| crystal | symmetry | functional | remark | result | expt. |
|---|---|---|---|---|---|
| Y2Rh3Ga | R-3m | DFT (r2SCAN) | - | volume 17.7 Å³ per atom | - |
| CaCdSn | P6̄2m, #189 | DFT (r2SCAN) | - | magnetic moment 0.00 μ_B/atom | - |
| TiCuZn₂ | P4/mmm, #123 | r²SCAN+rVV10 | - | volume 14.1 Å³ per atom | - |
| Ge-containing Si(001) at +3% strain in equilibrium with a reservoir of Bi at Δμ = −0.3 eV | - | r²SCAN | - | γ_surf 0.724 J m⁻²; distance to the nearest boundary in the phase diagram 0.58 eV; segregation energy E_seg -0.0976 eV | - |
| LiYSe2 | I41/amd | DFT (r2SCAN) | - | volume 23.4 Å³ per atom | - |
| Li₂CuO₂ | C2/m, #12 | DFT (r2SCAN) | - | ρ 3.98 g/cm³; formation energy ΔEcp relative to the most competing phases 31 meV/atom; E_coh per atom 4.07 eV atom⁻¹ | Li2CuO2 (Immm): density 3.68 g/cm³ (single crystal, X-ray diffraction) |
| CsHgCl₃ | P4/mmm, #123 | hybrid DFT (HSE06) | - | calculated minimum direct band gap 3.78 eV; ρ 4.62 g/cm³ | - |
| LuIr₄B₄ | P4₂/n, #86 | DFT (r2SCAN) | - | magnetic moment 0.00 μ_B/atom | - |
| Pd₂Si | Fm3̄m, #225 | DFT (r2SCAN) | - | volume 15.3 Å³ per atom | Pd2Si (P-62m): volume 13.94 Å³/atom (diffraction) |
| Ca₇Ni₁₁In₂ | P3̄m1, #164 | DFT-PBE | - | volume 17.7 Å³ per atom | - |
| Ta₃Mo₂C₂N₃ | Amm2, #38 | r²SCAN+rVV10 | - | formation enthalpy -0.90 eV atom⁻¹ | - |
| ScSn₃Cl₉ | R3̄, #148 | r²SCAN+rVV10 | - | magnetic moment 0.00 μ_B/atom | - |
| Eu₃PI₃ | P2₁/m, #11 | DFT-PBEsol | - | Hubbard-I promotion energy of an f electron into empty conduction states 1.6 eV | - |
| NdZn₃As₃ | P6₃/mmc, #194 | DFT (r2SCAN) | 4f moments left out | magnetic moment 0.00 μ_B/atom | - |
| LuOCl | R-3m | optB86b-vdW | - | formation enthalpy -3.26 eV atom⁻¹ | formation enthalpy -976.9 kJ/mol, or -3.375 eV/atom (powder, average of published experimental values) |
| InSnO₃ | P3̄1m, #162 | DFT (r2SCAN) | - | formation enthalpy -1.69 eV atom⁻¹ | - |